Pb2Sn2S3Se(10-10) (R-3m, No. 166), 3.6-Å-thick slab by SOGGA => surface electron affinity 4.0 eV
vanadium beryllide (I4/mmm, No. 139) by r2SCAN => interband ε2 (3 eV) 15, interband ε2 (5 eV) 13
Ga6P2AsSb3 (P3m1, No. 156), uniaxially strained by +3.6% along [0001], zero transverse strain by r2SCAN => lowest optical phonon at the zone centre (negative if imaginary) 34.99 cm⁻¹
BaBSe3 (P2_1/c, No. 14) by r2SCAN+rVV10 => electrons per atom (filled shells, Ba 5p) 6.0, band centre from the valence band top (filled shells, Ba 5p) -12.51 eV, electrons per atom (filled shells, B 2p) 2.3, electrons per atom (filled shells, Se 4p) 4.6, band centre from the valence band top (filled shells, Se 4p) -2.28 eV
Cs2SiOSe2 (C2/m, No. 12) by r2SCAN+rVV10 => hole mass (along b) 2.1 m_e, hole mass (at 3° from [10−1]) 3.8 m_e, hole mass (at 22° from [101]) 5.0 m_e
HZO (P-1, No. 2) by the study of doping limits (r2SCAN, against HSE06's band edges) => n-type doping limit below the conduction-band bottom -0.26 eV, p-type doping limit above the valence-band top 0.99 eV
rhombohedral germanium telluride, Na substituting for Ge (Na_{Ge}), growth conditions most conducive to defect formation by r2SCAN+rVV10 with HSE06 band edges => formation energy with Fermi level at valence band top (charge 0) 0.21 eV, formation energy with Fermi level at valence band top (charge -1) 0.21 eV
AgAsO3 (R-3, No. 148) by first-order quasi-harmonic phonons in HSE06 (with r2SCAN's k-mesh correction) => volume at 300 K with vibrations by HSE06 12.15 Å³ per atom, share of the positive part of the expansion at 300 K that modes with a negative Grüneisen parameter cancel, by HSE06 0.00 %; vs experiment: AgAsO3 (Pca21): volume = 13.57 Å³/atom (diffraction)
MnCrN2 (I-42d, No. 122) by r2SCAN => permittivity at 633 nm (ε1) 10, permittivity at 633 nm (ε2) 18
Sc2Pd12Ge7 (P-6) by r2SCAN => nearest neighbours (Pd–Ge) 2.42 Å, nearest neighbours (Sc–Ge) 3.03 Å
CuZn13 (C2/m) by r2SCAN => bulk modulus 94 GPa
K3Nd(C2O4)3·3H2O (P-1, No. 2) by r2SCAN+rVV10 => electron density of states mass 13 m_e, effective density of conduction states at 300 K 1.1e+21 per cm³, distance to the next conduction band 0.30 eV, hole mass 29 m_e, hole density of states mass 11 m_e, effective density of valence states at 300 K 9e+20 per cm³
Li3Pd4Bi (Pmma, No. 51) by r2SCAN => shear modulus 30 GPa, Young's modulus 80 GPa
RbFe3(CO3)4 (C2, No. 5) by r2SCAN+U => electron mass (along b) 14 m_e, electron mass (at 16° from a) 18 m_e, electron mass (at 16° from the normal to the ab plane) 42 m_e
Ba2InTaO6 (Fm-3m), Co on Ta's site, in the growth that favours it most by r2SCAN with HSE06 band edges => formation energy with Fermi level at valence band top (charge -3) 8.82 eV, formation energy with Fermi level at valence band top (charge -4) 14.51 eV
MgZn2O3 (Imm2, No. 44), T/K = 600 by r2SCAN => lattice thermal conductivity (a) 17 W/(m K), lattice thermal conductivity (b) 12 W/(m K), lattice thermal conductivity (c) 14 W/(m K)
Ba3CrO6 (Cmc21) by r2SCAN (remark: signs depend on the cell's orientation) => second-harmonic coefficient (d33) -38.8 pm/V, second-harmonic coefficient (d31) 19.2 pm/V, second-harmonic coefficient (d32) 2.21 pm/V
Gd3MnAlS7 (P63) by r2SCAN => energy above hull 2 meV/atom, cohesive energy 5.23 eV/atom, density 5.09 g/cm³
Pb2As3O6Cl (Pnma, No. 62) by r2SCAN+rVV10 => mean electron mass 1.20 m_e
SrCo3P2 (C2/m, No. 12) by r2SCAN => field gradient Vzz (Sr) -4.10 ×10²¹ V/m², field gradient's asymmetry (Sr) 0.01, quadrupole coupling size (Sr) 30.2 MHz, highest NQR line (Sr) 5.03 MHz
lanthanum monosulfide (100) grown on copper tungsten sulfide (001) by r2SCAN+rVV10 (remark: this method failed a lab check: work of separation) => work of separation 0.823 J/m²
Hf2TiInN (P4/mmm) by r2SCAN => electrons per atom (filled shells, In 5p) 2.5, band centre from the Fermi level (filled shells, In 5p) -3.07 eV, electrons per atom (filled shells, N 2p) 4.1, band centre from the Fermi level (filled shells, N 2p) -5.64 eV
Ni12Ge3Si (P4/mmm, No. 123) by r2SCAN => elastic constant (C11) 315 GPa, elastic constant (C12) 174 GPa, elastic constant (C13) 174 GPa, elastic constant (C33) 316 GPa, elastic constant (C44) 126 GPa, elastic constant (C66) 127 GPa
Na3CaTa4N8 (R-3m, No. 166) by PBEsol => volume 12 Å³/atom
BaTiF6 (R-3m), Y on Ba's site, in the growth that favours it most by r2SCAN with HSE06 band edges (remark: further charges may be stable) => formation energy with Fermi level at valence band top (charge +1) -3.93 eV
Fr2LiMnO4 (Cmc2_1, No. 36) by HSE06 => sizes of the largest moments within atomic spheres (Mn) 1.57 μB
YPdZn (P-62m, No. 189) by r2SCAN => highest phonon energy 22 meV
K2Na(NH2)3 (P4_2/m, No. 84), positive charge carriers (holes) by r2SCAN + spin-orbit coupling (remark: The holes are so heavy that they may hop rather than move in bands, which the calculation assumes) => Seebeck coefficient at 900 K (doping 1e+18 per cm³) 841 μV/K, Seebeck coefficient at 900 K (doping 1e+19 per cm³) 642 μV/K, Seebeck coefficient at 900 K (doping 1e+20 per cm³) 444 μV/K, Seebeck coefficient at 900 K (doping 1e+21 per cm³) 247 μV/K
Rh2FeAl (Fm-3m, No. 225) by r2SCAN => log moment slope with log volume 0.39, hydrostatic bulk modulus 213 GPa
gold, substitutional Hf impurity (Hf_{Au}), sublattice concentration 1/27 by optPBE-vdW (remark: doubtful) => substitution energy -1.6 eV
In8GaSn6 (R-3, No. 148) by r2SCAN => states at the Fermi level per eV per atom of its element (In 5s) 0.14, states at the Fermi level per eV per atom of its element (In 5p) 0.25, states at the Fermi level per eV per atom of its element (Ga 4s) 0.15, states at the Fermi level per eV per atom of its element (Ga 4p) 0.18, states at the Fermi level per eV per atom of its element (Sn 5s) 0.066, states at the Fermi level per eV per atom of its element (Sn 5p) 0.33
LiVOF4 (P2_1/c, No. 14) by r2SCAN => energy above hull 0.0 meV/atom, cohesive energy 4.80 eV/atom, density 3.17 g/cm³